Compound	Symmetry	Case	Theory	Remark	ΔE_f [eV atom⁻¹]	lab value
Cd5Zn2Se3Te4	R3m	-	GGA-PBEsol	-	-0.45	-
C18H8N4S2	C2/m	-	r²SCAN+D3(BJ)-ATM	-	0.08	-
SmCoSi	P4/nmm	-	r²SCAN	doubtful: it includes the strain energy of another functional's geometry	-0.57	-
Pt3TeSe4S	Cm	-	vdW-DF-C09	doubtful: it includes the strain energy of another functional's geometry	-0.33	-
Ag2HgGeS3Te	Cm	-	SevenNet-0 (machine-learned potential)	-	-0.19	-
FeRh12B6	Im-3	-	r²SCAN	-	-0.27	-
PbTiSiO5	C2/c	-	r²SCAN	-	-2.71	-
PrAuO3	R-3c	-	r²SCAN	-	-1.78	-
Ba3Fe2HfO8	P-3m1	-	r²SCAN+U	-	-2.79	-
C14 YOs2	P6_3/mmc	-	PBE0	-	-0.27	formation enthalpy -74.4 kJ/mol (powder, direct synthesis calorimetry at 1473 K)
HfCr3C2N2	C2/m	-	HSE	-	0.07	-
Ba2Mg4CoPt	C2/m	2 + 2 superlattice	optB86b-vdW	doubtful: it includes the strain energy of another functional's geometry	-0.24	-
RhPdAl4	C2/m	-	r²SCAN	-	-0.73	-
C15 ZrMo2	Fd-3m	-	SCAN	-	-0.14	formation enthalpy -17.4 kJ/mol (powder, high-temperature direct synthesis calorimetry)
CaAu5Zn	I-4m2	-	r²SCAN	-	-0.46	-
Sr2AgGa	P2_1/m	-	r²SCAN	-	-0.35	-